In experiments on InN (P63mc), the hole mobility is 30 cm²/(V s) (wurtzite, 300 K). At the PBEsol on HSE06 bands + spin-orbit coupling level, hexagonal InN shows an in-plane (ab) hole mobility at 300 K of 56.79 cm²/(V s), a 300 K hole mobility along the crystallographic c axis of 41.79 cm²/(V s), a hole mobility at 300 K averaged over directions in the strained plane of 56.79 cm²/(V s) and a hole mobility perpendicular to the strained plane at 300 K of 41.79 cm²/(V s).
Measurements on NaNbO3 (Pbcm) find a bulk modulus of 157.5 GPa (298 K). According to PET-OMAD-S (machine-learned potential), ilmenite-type NaNbO$_3$ has a bulk modulus B$_0$ of 79 GPa.
As measured, Cu1 Y1 (Pm-3m) has a C11 of 113.4 GPa (300 K, experiment quoted from Morris et al. 2004) and a C12 of 48.4 GPa (300 K, experiment quoted from Morris et al. 2004). At the r2SCAN level, cubic Cu1 Y1 (Pm$\bar{3}$m) shows a density of states within about 0.2 eV of the Fermi energy of 0.553 states/eV per atom, a mean carrier speed at the Fermi energy of 6.283 10⁵ m/s, a Voigt–Reuss–Hill shear modulus of 36.79 GPa, a VRH Young's modulus of 94.91 GPa, an elastic stiffness constant C$_{11}$ of 123.5 GPa and an elastic stiffness constant C$_{12}$ of 51.16 GPa.
At the PBE0 level, rhombohedral Ba1 F6 Si1 (R$\bar{3}$m) shows a calculated energy gap of 10.82 eV.
At the PBEsol, quasi-harmonic to first order level, orthorhombic C3 Co1 Th1 Y3 (Imm2) shows a direction-averaged linear CTE at 300 K from PBEsol of 6.3 10⁻⁶/K, an average α$_L$ (PBEsol, 300–1000 K) of 7.1 10⁻⁶/K and a thermodynamic Gruneisen parameter γ$_{th}$ from PBEsol at T = 300 K of 1.07.
According to DD-r²SCANH with spin-orbit coupling, Tl2CaO2 (R-3m) has a difference between the lowest direct and fundamental band gaps (E$_{dir}$ − E$_g$) in DD-r2SCANH of 0.00 eV.
According to PET-OMAD-S (machine-learned potential), CoNiSi2 (P21) has a mean atomic volume of 10.8 A^3/atom.
Experiment gives MgGeO3 (R-3) a longitudinal speed of sound of 7.97 km/s (ilmenite structure, polycrystal) and a transverse speed of sound of 4.21 km/s (ilmenite structure, polycrystal). According to PBEsol, ilmenite-type MgGeO3 (R-3) has an elastic stiffness constant C$_{33}$ of 291.7 GPa, an elastic stiffness constant C$_{44}$ of 85.62 GPa, a ν (Hill average) of 0.264, a longitudinal sound velocity v$_l$ (polycrystalline) of 7.947 km/s, a polycrystalline shear wave velocity of 4.502 km/s and a θ$_D$^el of 697.0 K.
At the PBE+D3(BJ) level, an atomically thin sheet of CdI2-type SnSe$_2$ (2 monolayers) shows a cleavage energy E$_{cl}$ of 0.37 J/m2.
At the HSE06 level, rhombohedral Cl3 Cs1 Pb1 (R$\bar{3}$) shows a calculated energy gap of 4.79 eV.
In the lab, LiCl (Fm-3m) shows a Grüneisen parameter of 1.809 (rock salt, 295 K, from measured expansion, bulk modulus and Cp, ultrasonic pulse). At the PBEsol level, B1 LiCl (remark: doubtful) shows a thermodynamic Grüneisen parameter γ$_{th}$ at 300 K of 1.855.
When RbNiF3 (6H, P63/mmc) is measured, the density is 4.742 g/cm³ (single crystal, X-ray density, X-ray diffraction). At the r2SCAN level, cubic perovskite RbNiF$_3$ shows a crystal density of 4.95 g/cc, a decomposition energy ΔE$_d$ (compound minus competing phases) of -25 meV per atom and a cohesive energy of the solid of 4.22 eV atom⁻¹.
At the r2SCAN level, BaSi6N8 (Imm2) shows a magnetization M of 0.00 Bohr magnetons per atom.
According to MACE-MPA-0+D3(BJ) (machine-learned potential), trigonal Al1 N2 Y1 (P3m1) (biaxial ε$_∥$ = -1.5%, (0001) plane) has an energy relative to the unstrained structure of 4.635 meV per atom and an average in-plane normal stress (+ tensile, − compressive) of -3.724 GPa.
At the r²SCAN+D4 level, monoclinic Bi4 Hg1 I2 S2 (C2/m) shows a m$_e$* of 0.31 mₑ.
According to r2SCAN, tetragonal C2 Ca1 La1 Si4 W4 (P4/mmm) (NSP calculation) has a mean atomic volume of 16.1 A^3/atom.